ErCoO3 perovskite, T = 600 K by r²SCAN+U → frequency below which phonons contribute 50% of κ_L in 100 nm grains 83 cm⁻¹, frequency below which phonons contribute 90% of κ_L in 100 nm grains 322 cm⁻¹
Li3Pm2YTe6 (#12) by r²SCAN+rVV10 shifted to the HSE06 gap (remark: 4f levels left out) → calculated offset of the absorption onset above the band gap 1.26 eV, photon energy at which the direct absorption coefficient reaches 10 μm⁻¹ 2.74 eV, direct absorption coefficient at 589 nm 0.00 per μm, ideal solar conversion efficiency of a 0.5 micron thick PV cell without phonon-assisted absorption 5.0 %
MnVSiO4 (#62) by r²SCAN+U → largest local moment 4.23 μB, saturation magnetization 0.00 T, energy by which FM order is favored over the best competing order -57.1 meV per magnetic atom
BaAgBiTe3 (#11), conduction electrons by HSE06 + SOC → thermoelectric power (TEP) at 900 K with doping of 1e+18 per cubic centimetre -226 μV/K, thermoelectric power (TEP) at 900 K with doping of 1e+19 per cubic centimetre -288 μV/K, thermoelectric power (TEP) at 900 K with doping of 1e+20 per cubic centimetre -150 μV/K, thermoelectric power (TEP) at 900 K with doping of 1e+21 per cubic centimetre -28 μV/K
ZrFeSb (#186) by r2SCAN → C11 208 GPa, C12 82.4 GPa, C13 71.5 GPa, C33 140 GPa, C44 69.3 GPa
ordered Ge0.125Si0.875 (#215), substitutional Sn impurity at the Ge site (Sn_Ge), growth conditions giving the lowest defect formation energy by r²SCAN with HSE06 band edges → defect formation energy of the 0 charge state for E_F at the valence band edge 0.59 eV
NaLuRuH6 (#216) by r2SCAN → volume per atom 9 Å³/atom
Cu2ZrTe3 (#12) by r²SCAN+rVV10 → C11 90.8 GPa, C12 27.6 GPa, C13 27.5 GPa, C22 98.3 GPa, C23 31.6 GPa, C33 83.8 GPa
Cs4RbZn3F12 (#229) by HSE06 → calculated bandgap E_g for a single spin orientation 7.70 eV
VTe2 (P-1) by r²SCAN+rVV10 → volume per atom 26 Å³/atom; vs experimental value: VTe2 (C2/m): volume 24.47 Å³/atom (diffraction)
LaCo2Si (#166) by r2SCAN → volume per atom 19 Å³/atom
amorphous Al2O3–TiO2–La2O3 (69.3 mol% Al2O3, 24.6 mol% TiO2, 6.1 mol% La2O3) by r²SCAN+rVV10 (remark: a learned potential made the glass) → mass density ρ_m 3.58 g cm⁻³
Mg2CrTl5B2 (#127) by PBE → lattice constant a 11.15 Å, c lattice constant 3.639 Å
ordered Ga0.5Al0.5P (#156) by r2SCAN → volume per atom 20 Å³/atom
SiO2 (#5), -2.4% (010) biaxial strain by HSE06 → calculated lowest direct bandgap 7.589 eV; vs experimental value: unstrained SiO2 (P42/mnm): optical gap 8.75 eV (single crystal, 290 K, optical absorption threshold)
PtCo4 (#87) by MACE-MPA-0 (machine-learned potential) → formation energy 0.0 eV per atom